Calculated properties

[DFT (r2SCAN)] CuFe₂Pd₃ (P4/mmm): interband ε2 averaged over 800–2500 nm = 27
[r2SCAN+U] La₀.₇₅Y₀.₂₅VO₃ (P2₁/c), substitutionally disordered alloy: mixing energy per atom (ΔE_mix) = 13.8 meV/atom, mixing enthalpy interaction parameter = 0.369 eV per shared site, spin magnetisation per atom = 0.00 μB per atom, density = 6.25 g cm⁻³, volume in excess of the Vegard's law prediction = 0.4 %
[r2SCAN+SOC] Cu₂Se₄W (P-42m) (remark: The undoped crystal's own electrons and holes change the coefficient by 10 μV/K or more up to 10¹⁸ per cm³ at 900 K, and the second set's often at heavier doping and lower temperature too. Those values hang on the gap, and on giving electrons and holes the same relaxation time. r2SCAN usually makes a gap too narrow. HSE06 gives these bands a gap of 1.59 eV): S (undoped, 600 K) = 58 μV K⁻¹, S (undoped, 900 K) = 44 μV K⁻¹
[PET-MAD-S 1.6 (machine-learned potential)] Ag2PbSnCl6 (R3): average volume per atom = 28 Å^3/atom
[r2SCAN+SOC] Sr2Bi (I4/mmm) (remark: The undoped crystal's own electrons and holes change the coefficient by 10 μV/K or more up to 10²⁰ per cm³ at 300 K, up to 10²¹ at 600 K and up to 10²¹ at 900 K, and the second set's often at heavier doping and lower temperature too. Those values, of which some even have their sign reversed, hang on the overlap, and on giving electrons and holes the same relaxation time. r2SCAN can close a real gap. HSE06 gives these bands no gap): thermoelectric power of the undoped crystal parallel to the a axis at 600 K = -1 μV K⁻¹, thermoelectric power of the undoped crystal parallel to the a axis at 900 K = -14 μV K⁻¹, intrinsic Scc(300 K) = 42 μV K⁻¹, intrinsic Scc(600 K) = 60 μV K⁻¹, intrinsic Scc(900 K) = 19 μV K⁻¹
[DFT (r2SCAN)] Al₂GaP₃ (Cc), at 600 K: cutoff frequency for 50% of the phonon heat transport = 61 cm^-1, cutoff frequency for 90% of the phonon heat transport = 168 cm^-1
[DFT (r2SCAN)] Mn₃Pt₁₂Ru (P4/mmm): Drude plasma energy ħΩ_p = 5.20 eV, rms Fermi velocity ⟨v_F²⟩^(1/2) = 4.67 ×10⁵ m/s, ρ0 × λ = 9.88 ×10⁻¹⁶ Ω m², lowest plasma frequency ωp = 4.59 eV, largest principal value of ωp = 5.48 eV, figure of merit ρλ along the optimal transport axis = 8.83 ×10⁻¹⁶ Ω m²
[DFT (r2SCAN)] SZn (P3m1): sum of the 0 K compliance matrix elements S11 and S12 = 6.25 1/TPa, elastic compliance constant s13 at T = 0 K = -1.89 1/TPa, elastic compliance constant s33 at T = 0 K = 8.04 1/TPa
[DFT (r2SCAN)] B₄HoRe (Pbam): DOS(EF) = 0.25 per eV per atom
[DFT (r2SCAN)] TmYO2(CN2) (P3m1) (remark: 4f levels left out): energy above hull (E_hull) = 3 meV/atom, density = 5.78 g cm⁻³
[DFT (r2SCAN)] Co₄HfSc₃ (Pmmm): bulk modulus K = 115 GPa
[revPBE] hcp Er: orientation-averaged shear modulus G = 28.7 GPa, isotropic modulus of elasticity E = 70.2 GPa, isotropic transverse contraction ratio = 0.222, elastic modulus C11 = 81.3 GPa, elastic modulus C12 = 25.3 GPa, elastic modulus C13 = 20.3 GPa [observed: shear modulus 28.2 GPa (single crystal, Hill average of measured single-crystal constants), Young's modulus 75 GPa, Poisson's ratio 0.237 (hcp), C11 83.67 GPa (hcp, 300 K), C12 29.26 GPa (hcp, 300 K, adiabatic), C13 22.7 GPa (hcp, single crystal, 298 K, adiabatic)]
[r2SCAN+SOC] F₄MnRb (P2₁/c): magnetocrystalline anisotropy K = 0.014 MJ/m³, MCA energy = 0.0080 meV per magnetic atom, spin-only magnetisation = 0.51 T
[DFT (r2SCAN)] B₂MoNb (Pmc2₁): average volume per atom = 11 Å^3/atom
[hybrid DFT (HSE06)] C₁₂H₁₄N₂O (P2₁): computed minimum direct band gap = 5.23 eV, computed band gap with SOC = 5.18 eV
[DFT (r2SCAN)] CrGaMg₂N₄ (Pmn2₁): modulus of rigidity (G) = 69.8 GPa, elastic modulus (E) = 182 GPa, transverse contraction ratio = 0.31, density = 4.00 g cm⁻³, bulk modulus under hydrostatic loading = 156 GPa, universal anisotropic index = 0.14
[DFT-PBEsol] Ga2SbBi (P-4m2), neutral Sb-on-Bi antisite, 32-atom cell, from the pure elements: E_form = -0.3 eV
[DFT (r2SCAN)] AgMg₃Zn₂ (P4/mmm): dip position in the reflection spectrum = 520 nm, R at the reflectance dip = 81 %
[r2SCAN+rVV10] Cl₆InIr (C2): occupied Cl 3p band center relative to the valence band maximum = -3.21 eV
[r2SCAN+rVV10] a-Hf–Mg–La–O (28.1 at.% Hf, 5.7 at.% Mg, 1.8 at.% La and 64.5 at.% O) (remark: a learned potential made the glass; this method failed its lab check; its conductivities tend to be low): AF thermal conductivity at 100 K = 0.401 W/mK, AF thermal conductivity at 150 K = 0.558 W/mK, AF thermal conductivity at 200 K = 0.679 W/mK, AF thermal conductivity at 250 K = 0.766 W/mK, AF thermal conductivity at 400 K = 0.907 W/mK, AF thermal conductivity at 500 K = 0.950 W/mK
[r2SCAN+U] BaMg30NiO32 (P4/mmm): formation energy from the elements = -2.9 eV/atom
[hybrid DFT (HSE06)] La₂O₂Te (I4/mmm): computed band gap Eg = 2.8 eV
[DFT (r2SCAN)] Pd₂Si₂Tm (I4/mmm): Drude plasma energy ħΩ_p = 5.61 eV, rms Fermi velocity ⟨v_F²⟩^(1/2) = 6.96 ×10⁵ m/s, ρ0 × λ = 11.1 ×10⁻¹⁶ Ω m², lowest plasma frequency ωp = 4.78 eV, largest principal value of ωp = 6.98 eV, figure of merit ρλ along the optimal transport axis = 7.58 ×10⁻¹⁶ Ω m²
[r2SCAN+rVV10] film of NaHoS₂ (10-14) (R-3m) on BaO (100) (Fm-3m): ideal work of separation = 1.17 J/m², shortest nearest-neighbour distance across the interface = 2.21 Å, interface dipole (ID) = 3.00 eV